Compound; Symmetry; System; experiment; Functional; Result
Mo4Se7Te; Cm; -; -; GFN1-xTB (tight binding); directionally averaged hole effective mass (harmonic mean) 2.413 m_0
GaBAsSb; R3m; (0001) in-plane biaxial strain of +2.4%; -; DFT-PBE; cell volume per atom 22 Å³/atom
1T-GeI2; -; -; GeI2 (P-6m2): volume 32.94 Å³/atom (diffraction); rev-vdW-DF2; cell volume per atom 36 Å³/atom
niobium ruthenium arsenide (NbRuAs); F-43m; -; -; DFT-r2SCAN; calculated energy band gap 0.6 eV
thorium technetium silicide (ThTc2Si2); I4/mmm; element: Tc; -; PBEsol, harmonic; PBEsol rms displacement of Tc along one axis at 298 K 0.077 Å
HfGe3O8; Cmmm; -; -; DFT-PBEsol; calculated minimum direct band gap 1.865 eV
MnFe4Ru7Ga4 intermetallic; P-43m; -; -; DFT-r2SCAN; "maximum local magnetic moment 3.73 μB; Js 0.61 T; abs(P(EF)) 72 %; energetic preference for ferromagnetism over the lowest-lying alternative ordering -57 meV per magnetic atom"
Sr2NpPd6 intermetallic; P-3m1; -; -; DFT-PBE; net magnetization 0.0 Bohr magnetons per atom